Computed values

TaPt5 (Cmmm) / GGA-PBEsol / lowest Γ-point phonon frequency excluding acoustic modes (imaginary reported as negative): 95.94 cm⁻¹
intermetallic CaCu$_2$Ga (#166) / r²SCAN / VLT (10 nm film): 56 % / hyperbolic window width: 0.24 eV / mean imaginary dielectric constant ε₂ due to interband transitions at wavelengths of 800 to 2500 nm: 14
wolframite-type TaScO$_4$ (#13), -0.75% (010) biaxial strain / SevenNet-0 (machine-learned potential) / lowest Γ-point phonon frequency excluding acoustic modes (imaginary reported as negative): 98.29 cm⁻¹
Al$_2$PtNiCo$_2$Mn$_2$ (#115) / r²SCAN / σ$_{abs}$/V for a small spherical nanoparticle in water at λ = 400–700 nm: 12 μm²/μm³ / σ$_{abs}$/V for a small spherical nanoparticle in water at λ = 700–1350 nm: 9.4 μm²/μm³
scheelite WCaO$_4$ / HSE / computed minimum vertical gap between the valence and conduction bands: 5.70 eV / computed SOC-corrected band gap: 5.67 eV / computed lowest direct energy gap with spin–orbit effects: 5.67 eV
Co8Sn (I4/mmm) / r²SCAN / μ$_{0M}$: 1.55 T / Fermi-level spin polarization: -50 %
In4NP2As (Amm2), neutral P-on-N antisite, 32-atom cell, from the pure elements / MACE-MPA-0 (machine-learned potential) / ΔE$_f$: -1.26 eV
DyFe4Te4 (Cmmm) / r²SCAN / calculated density: 7.05 g cm⁻³ / energy above the convex hull of competing phases: 251 meV atom⁻¹ / total DOS at the Fermi energy: 0.26 per eV per atom
lithium strontium copper nitride Li$_3$SrCuN$_2$ (#74) / r²SCAN / net spin moment: 0.00 μB per atom
LaY3O6 (Cm) / GGA-PBEsol / static dielectric constant ε$_0$: 22.2
intermetallic ZrRh$_2$ (#227), in the ZrCo$_2$ lattice / DFT-LDA / computed band-gap energy: 0.00 eV
intermetallic La$_3$Ir$_2$Zn$_3$ (#63) / r²SCAN / mean imaginary dielectric constant ε₂ due to interband transitions at wavelengths of 800 to 2500 nm: 38
rubidium potassium zinc chloride Rb$_2$KZnCl$_5$ (#140) / r2SCAN+rVV10 / effective mass of electrons: 0.46 m_0
copper chromium sulfide CuCrS$_2$ (#186) / HSE / computed minimum vertical gap between the valence and conduction bands: 2.19 eV [expt.: CuCrS2 (R3m): smallest direct gap 1.21 eV (nanostructure, UV-vis-NIR absorption)]
GaRbAs$_2$O$_7$ (#2) / r²SCAN / ⟨q$_{Bader}$⟩(Rb): 0.89 e / ⟨q$_{Bader}$⟩(Ga): 2.12 e / ⟨q$_{Bader}$⟩(As): 2.83 e / ⟨q$_{Bader}$⟩(O): -1.24 e
rubidium lead copper sulfide RbPbCuS$_2$ (#13) / HSE / computed band-gap energy: 1.68 eV
CdZnSe2 (P-4m2) / r2SCAN+rVV10 and r2SCAN / electron Fröhlich coupling constant: 0.376 / electron polaron binding energy E$_p$: 10 meV / polaron effective mass m*$_p$ (electron): 0.12 m_0 / Fröhlich polaron coupling constant for holes: 0.816 / E$_b$ (hole polaron): 23 meV / polaron effective mass m$_p$* (holes): 0.63 m_0
Li₂Ca₇TlN₂ (Cmmm, #65) / r²SCAN / distance between the nearest calcium and nitrogen atoms: 2.29 Å / shortest Li–Li distance: 3.09 Å / distance between the nearest calcium and thallium atoms: 3.42 Å
ScZrTe4 (P2/m) / r2SCAN+rVV10 / exfoliation energy normalised by in-plane area: 23.0 meV/Å^2 / exfoliation energy per atom: 106 meV atom⁻¹ / single-layer electronic density of states at the Fermi energy: 0.30 per eV per atom / work function of the layer: 5.80 eV / monolayer thickness t (top to bottom atomic plane): 3.63 Å
ordered Ba$_{0.75}$Sr$_{0.25}$MgF$_4$ (#8) / r²SCAN / ratio of bulk modulus to shear modulus: 1.91 / longitudinal elastic wave velocity (v$_l$): 5.01 km/s / transverse sound velocity: 2.78 km/s / Debye sound velocity v$_D$: 3.10 km/s / Θ$_D$: 381 K / lower limit of lattice thermal conductivity: 1.0 W/mK
Ta3Rh (Fm-3m) / GGA-PBEsol / formation enthalpy: -0.22 eV per atom
zirconium sulfide ZrS$_2$ (#227) / r²SCAN / convex hull distance ΔE$_{hull}$: 8 meV atom⁻¹ / cohesive energy of the solid: 5.65 eV per atom / calculated density: 3.60 g cm⁻³ [expt.: ZrS2 (P-3m1): cohesive energy 5.98 eV per atom (heats of formation); ZrS2 (hexagonal, P-3m1): density 3.82 g/cm³ (298 K)]
Pnma LaYO3(100) on P-6m2 WN(10-10) / r2SCAN+rVV10 (remark: this method missed its lab check) / electronic contribution to the film's out-of-plane dielectric constant: 4.32
PtPd$_6$CaSr$_2$B$_2$ (#166) / r²SCAN / density of states at the Fermi level with spin-orbit coupling: 0.16 per eV per atom